HfSi [Fm-3m, #225] was studied in rMS-RPBEl, where its atomic volume equals 19.0 Å^3/atom. Measurements on HfSi (Pnma) find a volume of 16.97 Å³/atom (diffraction).

Within HSE, LaSc2In [P4/mmm] is found to have an atomic volume of 27.0 Å^3/atom.